CdI2-type NiTe2: theory against experiment

Volume
- calculated, WC: 22.09 Å³/atom
- calculated, r²SCAN+rVV10: 22.62 Å³/atom
- calculated, HSE06: 22.75 Å³/atom
- calculated, LDA: 21.41 Å³/atom
- calculated, AM05: 21.81 Å³/atom
- calculated, LAK: 26.23 Å³/atom
- calculated, HSEsol: 21.93 Å³/atom
- calculated, optB88-vdW: 23.6 Å³/atom
- calculated, SevenNet-0 (machine-learned potential): 23.22 Å³/atom
- calculated, GGA-PBEsol: 21.78 Å³/atom
- calculated, PBE0: 23.01 Å³/atom
- calculated, vdW-DF2: 26.96 Å³/atom
- calculated, HSEsol+SOC: 21.99 Å³/atom
- calculated, r²SCAN: 23.39 Å³/atom
- lab: 22.94 Å³/atom (diffraction)

Heat capacity at 300 K
- calculated, GGA-PBEsol: 74.1 J/(K mol NiTe2)
- calculated, PET-OMAD-S (machine-learned potential): 73.77 J/(K mol NiTe2)
- lab: 75.93 J/(mol K) (heat capacity, CdI2 type, 298.15 K, calorimetry)
- lab: 75.9 J/(mol K) (heat capacity, 298.15 K)

Bulk modulus
- calculated, PET-OMAD-S (machine-learned potential): 67.07 GPa
- calculated, GGA-PBEsol: 64.96 GPa
- calculated, r²SCAN: 44 GPa
- calculated, PBE+D3(BJ): 70.19 GPa
- calculated, r²SCAN+rVV10: 55 GPa
- lab: 53.3 GPa (synchrotron powder XRD at room temperature)